Reported measurements

Q: What unit-cell volume has been measured for NaPb3 (AuCu3 I type (L1_2), Pm-3m, Z = 1)?
A: 116.5 Å³.

Q: What unit-cell volume has been measured for NiAl (CsCl type, Pm-3m, Z = 1)?
A: 23.52 Å³.

Q: What unit-cell volume has been measured for NaCrS2 (caswellsilverite, R-3m, hexagonal axes, Z = 3)?
A: 212.8 Å³.

Task: give the experimental result for ZrSO (P213, 12 atoms per cell, single crystal, 295 K, single-crystal X-ray diffraction).
Answer: unit-cell volume 185.3 Å³